Simulation summary

We ran r²SCAN on SrInCrO4 in Pnma (remark: the magnetic order is undecided) and found that its largest atomic moment is 2.45 μB, its magnetisation is 0.41 T and its lead of parallel spins over the best other order is 0.0 meV per magnetic atom.
We ran r²SCAN on Cl1 Gd1 La4 S4 in C2/m and found that its largest atomic moment is 7.01 μB, its magnetisation is 0.00 T, its size of the spin polarisation at Fermi level is 0.0 % and its lead of parallel spins over the best other order is -1 meV per magnetic atom.
We ran r²SCAN+U on F6 Nb1 V1 in I4/mmm and found that its largest atomic moment is 2.19 μB, its magnetisation is 0.00 T and its lead of parallel spins over the best other order is -29 meV per magnetic atom.
We ran r²SCAN+U on K1 Mo2 O6 Sr1 in F-43m and found that its largest atomic moment is 1.42 μB, its magnetisation is 0.00 T and its lead of parallel spins over the best other order is -167 meV per magnetic atom.
We ran PBE on F1 Gd1 Se1 in P4/nmm and found that its largest atomic moment is 6.85 μB, its magnetisation is 0.00 T and its lead of parallel spins over the best other order is -1 meV per magnetic atom.
When Cs1 F3 V1 in P63/mmc is calculated with PBE, the largest atomic moment is 2.04 μB, the magnetisation is 0.00 T and the lead of parallel spins over the best other order is -206 meV per magnetic atom.
When F13 K3 Sc2 V2 in I4/mmm is calculated with r²SCAN+U, the largest atomic moment is 2.23 μB, the magnetisation is 0.00 T and the lead of parallel spins over the best other order is -34 meV per magnetic atom.
We ran r²SCAN+U on Sr4Fe2O7 in C2/m and found that its largest atomic moment is 3.81 μB, its magnetisation is 0.00 T and its lead of parallel spins over the best other order is -62 meV per magnetic atom.
We ran r²SCAN on F2 Ir1 O1 in C2/c (remark: the magnetic order is undecided) and found that its largest atomic moment is 0.07 μB, its magnetisation is 0.04 T, its size of the spin polarisation at Fermi level is 58 % and its lead of parallel spins over the best other order is 2 meV per magnetic atom.
When Ba3 N1 Sn1 in P63/mmc is calculated with r²SCAN+rVV10, the largest atomic moment is 0.38 μB, the magnetisation is 0.06 T, the size of the spin polarisation at Fermi level is 48 % and the lead of parallel spins over the best other order is 7 meV per magnetic atom.
When N2 Ti1 V1 in P63/mmc is calculated with r²SCAN, the largest atomic moment is 0.84 μB, the magnetisation is 0.00 T, the size of the spin polarisation at Fermi level is 0.0 % and the lead of parallel spins over the best other order is -32 meV per magnetic atom.
We ran r²SCAN+rVV10 on I2 O12 Pd3 in C2 and found that its largest atomic moment is 1.24 μB, its magnetisation is 0.00 T and its lead of parallel spins over the best other order is -31 meV per magnetic atom.
When Cl5 Mn1 Rb2 in Cmc21 is calculated with r²SCAN+U+rVV10, the largest atomic moment is 3.78 μB, the magnetisation is 0.20 T and the lead of parallel spins over the best other order is 2 meV per magnetic atom.
When LiV2O5 in P21/m is calculated with r²SCAN+U, the largest atomic moment is 0.62 μB, the magnetisation is 0.00 T and the lead of parallel spins over the best other order is -27 meV per magnetic atom.
Experimentally, F2 Mn1 (P42/mnm) has an ordered moment of 5.12 μB (for Mn, neutron powder diffraction). When F2 Mn1 in Pnma is calculated with r²SCAN+U, the largest atomic moment is 4.29 μB, the magnetisation is 0.00 T and the lead of parallel spins over the best other order is -12 meV per magnetic atom.
Experimentally, PdCrO2 (R-3m) has an ordered moment of 2.2 μB (delafossite, single crystal, for Cr, 2 K, single-crystal neutron diffraction). We ran r²SCAN on delafossite PdCrO2 and found that its largest atomic moment is 2.34 μB, its magnetisation is 0.00 T, its size of the spin polarisation at Fermi level is 0.0 % and its lead of parallel spins over the best other order is -38 meV per magnetic atom.
When Li1 O3 Ru1 in R32 is calculated with r²SCAN, the largest atomic moment is 1.23 μB, the magnetisation is 0.00 T and the lead of parallel spins over the best other order is -272 meV per magnetic atom.
When Co1 Fe1 Lu1 in Imma is calculated with r²SCAN, the largest atomic moment is 2.66 μB, the magnetisation is 0.82 T, the size of the spin polarisation at Fermi level is 33 % and the lead of parallel spins over the best other order is 136 meV per magnetic atom.
We ran PBE on LaEuCoAl6 in F-43m and found that its largest atomic moment is 6.64 μB, its magnetisation is 0.00 T, its size of the spin polarisation at Fermi level is 0.0 % and its lead of parallel spins over the best other order is -11 meV per magnetic atom.
When PaH2 in R-3m is calculated with r²SCAN, the largest atomic moment is 0.71 μB, the magnetisation is 0.36 T, the size of the spin polarisation at Fermi level is 61 % and the lead of parallel spins over the best other order is 12.5 meV per magnetic atom.
When LiFeO2 (tetragonal, I41/amd) is measured, the ordered moment is 4.5 μB (for Fe, 77 K). We ran r²SCAN+U on LiFeO2 in Pna21 and found that its largest atomic moment is 3.71 μB, its magnetisation is 0.00 T and its lead of parallel spins over the best other order is -252 meV per magnetic atom.
We ran r²SCAN+U on Cl2 F1 Ti1 in P42/mmc (remark: the magnetic order is undecided) and found that its largest atomic moment is 0.68 μB, its magnetisation is 0.13 T and its lead of parallel spins over the best other order is 0.0 meV per magnetic atom.
When Br5 Hf1 I2 Mo1 in Pc is calculated with r²SCAN+U+rVV10, the largest atomic moment is 2.29 μB, the magnetisation is 0.00 T and the lead of parallel spins over the best other order is -121 meV per magnetic atom.
When Al6 Ce1 Zn3 in P-6m2 is calculated with r²SCAN, the largest atomic moment is 0.90 μB, the magnetisation is 0.06 T and the size of the spin polarisation at Fermi level is 31 %.